r2SCAN with HSE06's shift predicts that Ge23Sb37Te40 glass (at.%) (remark: a learned potential made the glass; this method failed a lab check: Tauc gap, between like materials) has a calculated Eg (Tauc) of 0.308 eV.

r2SCAN predicts that Ca5Cu2Sn (space group I4/mcm) has a Re(ε) at 633 nm of -6.6 and an imaginary part of the dielectric constant at a wavelength of 633 nm of 16.

r2SCAN predicts that TiPd12Sn3 (space group P4/mmm) has an avg. Bader charge (Ti) of 1.60 e, an avg. Bader charge (Pd) of -0.35 e and an avg. Bader charge (Sn) of 0.86 e.

HSE06 predicts that SrGaAlTe4 (space group P4/nbm) has a C13 of 12.70 GPa, a C33 of 67.49 GPa, a C44 of 16.07 GPa, a VRH Poisson's ratio of 0.241, an isotropic aggregate VP of 3.038 km s⁻¹ and a transverse acoustic velocity vT in polycrystalline form of 1.776 km s⁻¹.

When Mo2S3 (P21/m) is measured, the formation enthalpy is -387 kJ/mol, or -0.802 eV/atom (298 K). revTPSS predicts that Mo2S3 (space group P21/m) has a formation enthalpy of -0.7 eV atom⁻¹.

HSE06 gives a silicon–oxygen divacancy in hafnon (HfSiO4) (remark: v_O–v_Si can rearrange into a lower defect; v_Si(-4) may not be converged; v_Si can rearrange into a lower defect) an Eb (positive = bound) for EF at midgap of 5.33 eV.

BLYP gives Y3Zn11 (space group C2/m) a mean density of states in a window of roughly ±0.4 eV centred on EF of 0.476 states/eV per atom.

r2SCAN gives TiPd2Al3 (space group P4/mmm) a Ti-site Vzz of 3.87 ×10²¹ V/m², an EFG asymmetry parameter η at the Ti site of 0.00, an absolute value of the nuclear quadrupole coupling constant of titanium of 23.1 MHz, a position of the highest-frequency peak in the titanium NQR spectrum of 4.95 MHz, a Pd-site Vzz of 2.25 ×10²¹ V/m² and an EFG asymmetry parameter η at the Pd site of 0.00.

HSE06 gives SrCrAsO6 (space group P312) a magnitude of the largest Cr magnetic moment within atomic spheres of 0.99 μB.

r2SCAN gives FeCo5Ir6 (space group P2/m) a Fermi-level DOS projected onto Fe 3d orbitals (per eV per Fe atom) of 0.44, a Fermi-level DOS projected onto Co 3d orbitals (per eV per Co atom) of 0.82 and a Fermi-level DOS projected onto Ir 5d orbitals (per eV per Ir atom) of 0.68.

Experiment gives AgAlO2 (Pna21) a band gap of 2.83 eV. MS2 predicts that beta-AgAlO2 has a calculated bandgap of 0.9 eV.

r2SCAN+U shifted to the HSE06 gap gives Mn3(SeO3)3·H2O (space group P-1) a long-wavelength refractive index of 1.77, a clamped-ion dielectric permittivity ε(∞) of 3.14, a real part of the complex refractive index at 589 nm of 1.81, a birefringence Δn at long wavelengths of 0.085, a birefringence at a wavelength of 589 nm of 0.091 and a reciprocal dispersive power of 33.